lithium tantalate (LiTaO3) (P-1), at 300 K | r2SCAN | phonon thermal conductivity: 5.6 W/(m·K) | κ_L (isotopically pure): 5.6 W/(m·K) | polycrystalline lattice thermal conductivity (100 nm grain size): 3.9 W/(m·K) | lattice heat diffusivity: 2.2 mm²/s | isochoric heat capacity Cv: 2.51 MJ/(m³ K) | heat-capacity-weighted phonon–phonon linewidth in per cent of frequency: 3.9 [measured: LiTaO3 (R3c): thermal conductivity 4.2 W/(m K) (single crystal)]
Mo3GaO6 (Ia-3) | r²SCAN+U | calculated density: 6.40 g/cc | signed distance to the hull of all other phases (positive above): 113 meV atom⁻¹
rock-salt hafnium mononitride (Fm-3m) | PET-OMAD-S (machine-learned potential) | mean atomic volume: 11.4 Å^3/atom [measured: volume 11.53 Å³/atom (diffraction)]
HfZr2C3 (C2/m) | r2SCAN | shear modulus of elasticity: 179 GPa | modulus of elasticity: 428 GPa | Poisson's ratio: 0.20 | calculated density: 8.53 g/cc | B: 235 GPa | universal anisotropy: 0.01